Ca2NiWO6 (P21/c) by r²SCAN+U, at 300 K with vibrations => mean atomic volume at T = 300 K including lattice vibrations from r2SCAN with a Hubbard U correction 11.63 Å3/atom [expt.: volume 11.50 Å³/atom (diffraction)]